Q: What does r²SCAN+rVV10 give for Ge2TeS2 (Cc, no. 9)?
A: The heat capacity at constant volume (50 K) is 45.5 J/(mol K), the heat capacity at constant volume (100 K) is 77.0 J/(mol K), the heat capacity at constant volume (200 K) is 105.5 J/(mol K), the heat capacity at constant volume (298 K) is 115.0 J/(mol K), the heat capacity at constant volume (600 K) is 122.0 J/(mol K) and the heat capacity at constant volume (1000 K) is 124.0 J/(mol K).

Task: estimate the DFT-r2SCAN result for langasite (La3Ga5SiO14) (P3, no. 143).
Answer: heat capacity at constant volume (50 K) 83 J/(mol K), heat capacity at constant volume (100 K) 198 J/(mol K), heat capacity at constant volume (200 K) 350 J/(mol K), heat capacity at constant volume (298 K) 432 J/(mol K), heat capacity at constant volume (600 K) 527 J/(mol K) and heat capacity at constant volume (1000 K) 557 J/(mol K)
As measured, La3Ga5SiO14 (P321) has a heat capacity of 457.9 J/(mol K) (single crystal, 300 K).

Q: What does DFT-r2SCAN give for Co2MnSe4 (Fd-3m, no. 227)?
A: The heat capacity at constant volume (50 K) is 35.7 J/(mol K), the heat capacity at constant volume (100 K) is 97.3 J/(mol K), the heat capacity at constant volume (200 K) is 147.7 J/(mol K), the heat capacity at constant volume (298 K) is 161.7 J/(mol K), the heat capacity at constant volume (600 K) is 171.5 J/(mol K) and the heat capacity at constant volume (1000 K) is 173.6 J/(mol K).

Q: What does DFT-r2SCAN give for ordered Mg0.875Cd0.0625Zn0.0625O (P4/mmm, no. 123)?
A: The heat capacity at constant volume (50 K) is 1.6 J/(mol K), the heat capacity at constant volume (100 K) is 10.2 J/(mol K), the heat capacity at constant volume (200 K) is 28.6 J/(mol K), the heat capacity at constant volume (298 K) is 37.8 J/(mol K), the heat capacity at constant volume (600 K) is 46.4 J/(mol K) and the heat capacity at constant volume (1000 K) is 48.6 J/(mol K).

Task: estimate the DFT-r2SCAN result for CsZn4As3 (P4/mmm, no. 123).
Answer: heat capacity at constant volume (50 K) 92.8 J/(mol K), heat capacity at constant volume (100 K) 152.8 J/(mol K), heat capacity at constant volume (200 K) 184.8 J/(mol K), heat capacity at constant volume (298 K) 192.8 J/(mol K), heat capacity at constant volume (600 K) 197.6 J/(mol K) and heat capacity at constant volume (1000 K) 199.2 J/(mol K)

Task: estimate the r²SCAN+U result for lanthanum chromium borate (LaCr3(BO3)4) (R32, no. 155).
Answer: heat capacity at constant volume (50 K) 30 J/(mol K), heat capacity at constant volume (100 K) 102 J/(mol K), heat capacity at constant volume (200 K) 228 J/(mol K), heat capacity at constant volume (298 K) 306 J/(mol K), heat capacity at constant volume (600 K) 420 J/(mol K) and heat capacity at constant volume (1000 K) 466 J/(mol K)

Task: estimate the DFT-r2SCAN result for scheelite lutetium orthovanadate (LuVO4).
Answer: heat capacity at constant volume (50 K) 16.8 J/(mol K), heat capacity at constant volume (100 K) 46.8 J/(mol K), heat capacity at constant volume (200 K) 87.6 J/(mol K), heat capacity at constant volume (298 K) 110.4 J/(mol K), heat capacity at constant volume (600 K) 136.2 J/(mol K) and heat capacity at constant volume (1000 K) 144.6 J/(mol K)

Q: What does DFT-r2SCAN give for L12 LaPd3 (Pm-3m)?
A: The heat capacity at constant volume (50 K) is 48.8 J/(mol K), the heat capacity at constant volume (100 K) is 81.2 J/(mol K), the heat capacity at constant volume (200 K) is 94.8 J/(mol K), the heat capacity at constant volume (298 K) is 97.6 J/(mol K), the heat capacity at constant volume (600 K) is 99.2 J/(mol K) and the heat capacity at constant volume (1000 K) is 99.6 J/(mol K).

Task: estimate the DFT-r2SCAN result for potassium tetraamidozincate (K2Zn(NH2)4) (P-1, no. 2).
Answer: heat capacity at constant volume (50 K) 51 J/(mol K), heat capacity at constant volume (100 K) 108 J/(mol K), heat capacity at constant volume (200 K) 177 J/(mol K), heat capacity at constant volume (298 K) 216 J/(mol K), heat capacity at constant volume (600 K) 268 J/(mol K) and heat capacity at constant volume (1000 K) 302 J/(mol K)

Q: What does DFT-r2SCAN give for K3Rh(C2O4)2Cl2·4H2O (C2/m, no. 12)?
A: The heat capacity at constant volume (50 K) is 126 J/(mol K), the heat capacity at constant volume (100 K) is 249 J/(mol K), the heat capacity at constant volume (200 K) is 387 J/(mol K), the heat capacity at constant volume (298 K) is 465 J/(mol K), the heat capacity at constant volume (600 K) is 579 J/(mol K) and the heat capacity at constant volume (1000 K) is 642 J/(mol K).

Q: What does DFT-r2SCAN give for MgTaN2 (I41/amd, no. 141)?
A: The heat capacity at constant volume (50 K) is 10.4 J/(mol K), the heat capacity at constant volume (100 K) is 25.6 J/(mol K), the heat capacity at constant volume (200 K) is 54.8 J/(mol K), the heat capacity at constant volume (298 K) is 73.2 J/(mol K), the heat capacity at constant volume (600 K) is 91.6 J/(mol K) and the heat capacity at constant volume (1000 K) is 96.8 J/(mol K).

Q: What does r²SCAN+rVV10 give for C5H9NO2PbS (P21)?
A: The heat capacity at constant volume (50 K) is 46 J/(mol K), the heat capacity at constant volume (100 K) is 89 J/(mol K), the heat capacity at constant volume (200 K) is 148 J/(mol K), the heat capacity at constant volume (298 K) is 194 J/(mol K), the heat capacity at constant volume (600 K) is 296 J/(mol K) and the heat capacity at constant volume (1000 K) is 369 J/(mol K).

Q: What does DFT-r2SCAN give for NaErO2 (R-3m, no. 166)?
A: The heat capacity at constant volume (50 K) is 14.4 J/(mol K), the heat capacity at constant volume (100 K) is 38.8 J/(mol K), the heat capacity at constant volume (200 K) is 70.8 J/(mol K), the heat capacity at constant volume (298 K) is 84.0 J/(mol K), the heat capacity at constant volume (600 K) is 95.2 J/(mol K) and the heat capacity at constant volume (1000 K) is 98.0 J/(mol K).

Task: estimate the DFT-r2SCAN result for LaYRu4P4 (P4/mmm).
Answer: heat capacity at constant volume (50 K) 50 J/(mol K), heat capacity at constant volume (100 K) 121 J/(mol K), heat capacity at constant volume (200 K) 195 J/(mol K), heat capacity at constant volume (298 K) 222 J/(mol K), heat capacity at constant volume (600 K) 242 J/(mol K) and heat capacity at constant volume (1000 K) 247 J/(mol K)

Q: What does r²SCAN+rVV10 give for RbGdSe2 (R-3m, no. 166)?
A: The heat capacity at constant volume (50 K) is 47.6 J/(mol K), the heat capacity at constant volume (100 K) is 80.0 J/(mol K), the heat capacity at constant volume (200 K) is 94.0 J/(mol K), the heat capacity at constant volume (298 K) is 97.2 J/(mol K), the heat capacity at constant volume (600 K) is 99.2 J/(mol K) and the heat capacity at constant volume (1000 K) is 99.6 J/(mol K).

Task: estimate the r²SCAN+rVV10 result for altaite (lead telluride) (PbTe).
Answer: heat capacity at constant volume (50 K) 35.8 J/(mol K), heat capacity at constant volume (100 K) 45.6 J/(mol K), heat capacity at constant volume (200 K) 48.8 J/(mol K), heat capacity at constant volume (298 K) 49.4 J/(mol K), heat capacity at constant volume (600 K) 49.8 J/(mol K) and heat capacity at constant volume (1000 K) 49.8 J/(mol K)
Experiment gives PbTe (Fm-3m) a heat capacity of 50.7 J/(mol K).